HgCl2 (Pnma)
functional: PBE0
remark: it relaxed far from the starting structure
lattice constant a: 14.111 Å
b-axis lattice constant: 6.582 Å
lattice constant c: 4.201 Å
expt.: a = 12.776, b = 5.986, c = 4.333 Å (on the paper's own axes)

MgCdZnSe3 (Cm)
functional: DFT (r2SCAN)
lattice constant a: 13.87 Å
b-axis lattice constant: 4.167 Å
lattice constant c: 5.931 Å

CsSmCdSe3 (Cmcm, No. 63)
functional: vdW-DF3-opt2
lattice constant a: 4.301 Å
b-axis lattice constant: 15.736 Å
lattice constant c: 11.180 Å
expt.: a = 4.3, b = 15.779, c = 11.201 Å (153 K, diffraction, on the paper's own axes)

Mg2Sc2MoWO8 (C2/m, No. 12), +0.75% uniaxial deformation along [010]
functional: hybrid DFT (HSE06)
remark: not the ground state
lattice constant a: 10.56 Å
b-axis lattice constant: 6.360 Å
lattice constant c: 5.833 Å
crystal density: 5.541 g cm⁻³
mean nearest-neighbor separation: 2.014 Å
d_min(O–first shell): 1.961 Å

Ti3GeN2 (P6_3/mmc, No. 194)
functional: DFT (r2SCAN)
lattice constant a: 2.999 Å
lattice constant c: 17.88 Å
crystal density: 5.827 g cm⁻³
mean nearest-neighbor separation: 2.197 Å

InGaAs2 (P4/mmm, No. 123)
functional: DFT (r2SCAN)
lattice constant a: 3.912 Å
lattice constant c: 5.530 Å
crystal density: 6.561 g cm⁻³
mean nearest-neighbor separation: 2.765 Å

Ce3Ni2B2N3 (I4/mmm, No. 139), biaxially strained by -0.5% in the (001) plane
functional: DFT (r2SCAN)
lattice constant a: 3.546 Å
lattice constant c: 20.26 Å
crystal density: 7.840 g cm⁻³
mean nearest-neighbor separation: 2.009 Å
d_min(N–first shell): 1.471 Å
maximum distance from N to its first-shell neighbors: 2.579 Å
expt.: unstrained Ce3Ni2B2N3 (I4/mmm): a = 3.57, c = 20.25 Å (295 K, X-ray powder diffraction)

AgCuHgGeTe4 (I-4, No. 82), substitutional antimony on the germanium site, 1 out of 4
functional: DFT (r2SCAN)
lattice constant a: 6.369 Å
lattice constant c: 12.22 Å
doped-site bond distance d_avg, averaged over the 4 nearest neighbours: 2.861 Å
lattice volume change on a per-atom basis: 1.923 %

chalcopyrite AgAlS2 (I-42d)
functional: HSEsol
lattice constant a: 5.658 Å
lattice constant c: 10.354 Å
expt.: a = 5.707, c = 10.28 Å (chalcopyrite, 298 K)

Ba3Ta2TiO9 (P-3m1, No. 164), substitutional chlorine on the oxygen site (next to 2 Ta), 1 out of 27
functional: DFT (r2SCAN)
lattice constant a: 5.788 Å
lattice constant c: 7.119 Å
doped-site bond distance d_avg, averaged over the 2 nearest neighbours: 2.408 Å
lattice volume change on a per-atom basis: 2.744 %

ZnHgAl (P4/nmm, No. 129)
functional: DFT (r2SCAN)
lattice constant a: 4.088 Å
lattice constant c: 6.691 Å
crystal density: 8.702 g cm⁻³
mean nearest-neighbor separation: 2.644 Å
mean nearest-neighbour (NN) distance of mercury for a coordination number of 13: 3.151 Å

SnSi7 (Amm2, No. 38), +1.5% uniaxial deformation along [001]
functional: DFT (r2SCAN)
lattice constant a: 3.927 Å
b-axis lattice constant: 7.864 Å
lattice constant c: 11.34 Å
crystal density: 2.990 g cm⁻³
mean nearest-neighbor separation: 2.386 Å
d_min(Si–first shell): 2.338 Å

Ge2N2O (Cm, No. 8), substitutional cadmium on the germanium site, 1 out of 12
functional: hybrid DFT (HSE06)
lattice constant a: 5.825 Å
b-axis lattice constant: 9.558 Å
lattice constant c: 5.186 Å
doped-site bond distance d_avg, averaged over the 4 nearest neighbours: 2.160 Å
lattice volume change on a per-atom basis: 3.906 %

μ-Nb6Co7 (R-3m, No. 166)
functional: DFT (PBEsol)
lattice constant a: 4.808 Å
lattice constant c: 25.68 Å
crystal density: 9.399 g cm⁻³
mean nearest-neighbor separation: 2.502 Å
d_min(Nb–first shell): 2.613 Å
maximum distance from Nb to its first-shell neighbors: 3.083 Å

NbAl6 (C2/m), -0.8% uniaxial strain along [001]
functional: DFT (r2SCAN)
lattice constant a: 9.568 Å
b-axis lattice constant: 2.846 Å
lattice constant c: 8.490 Å
crystal density: 3.715 g cm⁻³
mean nearest-neighbor separation: 2.764 Å
d_min(Nb–first shell): 2.789 Å

CaRh3GaGe (P-6m2)
functional: DFT (r2SCAN)
lattice constant a: 5.646 Å
lattice constant c: 3.713 Å